Calculated properties

| formula | symmetry | method | gap slope with pressure [meV/GPa] | theoretical gap slope with log volume [eV] | theoretical least direct gap slope with log volume [eV] | hydrostatic bulk modulus [GPa] | measured |
|---|---|---|---|---|---|---|---|
| MgTeO4 | #30 | r2SCAN | 38.9 | -5.75 | -5.75 | 148 | - |
| half-Heusler TiPdSn | #216 | r2SCAN | 5.4 | -0.71 | -2.08 | 131 | - |
| wurtzite CdO | P63mc | r2SCAN | 5.9 | -0.54 | -0.54 | 91.5 | CdO (Fm-3m): bulk modulus = 150 GPa (powder, high-pressure X-ray diffraction) |